Calculated properties

1. GaBP2 (space group #115): SevenNet-l3i5 (machine-learned potential) bulk elastic modulus 136 GPa
2. GaCaC (space group #129): GGA-PBEsol (remark: doubtful: the cell is unstable against strain in DFT) single-crystal elastic constant C11 69.44 GPa, single-crystal elastic constant C12 89.77 GPa, single-crystal elastic constant C13 34.16 GPa, single-crystal elastic constant C33 139.8 GPa, single-crystal elastic constant C44 31.69 GPa
3. ScMg4O4N (space group #87): r²SCAN ΔEf -2.74 eV per atom
4. Pa2O4S (space group #166): r2SCAN+rVV10 E_exf per unit area 18.0 meV Å⁻²
5. ordered Sn0.5Ge0.5Te (space group #160): r2SCAN+rVV10 theoretical density 6.27 g cm⁻³, cohesive energy Ec 3.28 eV per atom
6. TiS2 (space group #141): revTPSS (remark: doubtful) density of states N(E) averaged over approximately EF ± 0.2 eV 0.184 states/eV per atom
7. AlWHfC (space group #187): r²SCAN volume per atom 14.6 Å3/atom
8. Nb2NH (space group P63/mmc): r²SCAN ΔEf -0.76 eV per atom
9. CsSbO4H4 (space group #5): HSE ΔEf -1.23 eV per atom
10. In2S3 (space group #9): GGA-PBEsol GH 12.99 GPa, VRH-averaged elastic modulus E 32.88 GPa, ν_VRH 0.265, vL (polycrystal) 3.089 km/s, transverse wave speed cT in a polycrystalline solid 1.746 km/s, ΘD (elastic) 196.7 K
11. AuGd (space group #63): r²SCAN volume per atom 24.5 Å3/atom [observed: AuGd (Pm-3m): volume 23.35 Å³/atom (diffraction)]
12. kyanite (Al2SiO5): r²SCAN theoretical density 3.67 g cm⁻³, ΔE vs. competing phases -6 meV per atom, cohesive energy Ec 6.46 eV per atom [observed: density 3.59 g/cm³ (kyanite, given as specific gravity)]
13. CuRuTa2 (space group #99): PET-OMAD-S (machine-learned potential) volume per atom 15.1 Å3/atom
14. LiSbP2Se6 (space group #163): r²SCAN volume per atom 26.4 Å3/atom
15. RhY3P (space group #63): r²SCAN net magnetic moment μ 0.15 μ_B/atom
16. BaMg4Si2 (space group P42/mnm): GGA-PBE ΔEf -0.23 eV per atom
17. U2BC2 (space group #63): r²SCAN calculated bandgap energy 0.00 eV
18. cubic ZrPbO3 (space group #221), in the unit cell of BaZrO3: HSEsol calculated direct band gap 3.382 eV
19. CdBaOTe (space group #36), gap: own, wavelength: 589, thickness: 500: r2SCAN with independent particles and r2SCAN's gap, at long wavelengths independent-particle refractive index in the long-wavelength limit 2.35, independent-particle birefringence Δn in the long-wavelength limit 0.170
20. SnAlF5 (space group #71): r²SCAN theoretical density 3.85 g cm⁻³, ΔE vs. competing phases 95 meV per atom, cohesive energy Ec 4.75 eV per atom
21. LiGePS (space group #29): r²SCAN net magnetic moment μ 0.00 μ_B/atom
22. SnCu2Tl2S4 (space group #21): HSEsol calculated lowest direct bandgap 1.38 eV, theoretical density 6.57 g cm⁻³
23. Al3SbAs2 (space group #119): PBEsol+D3 ΔEf -0.31 eV per atom
24. CdLuCsTe3 (space group #63): HSE net magnetic moment μ 0.00 μ_B/atom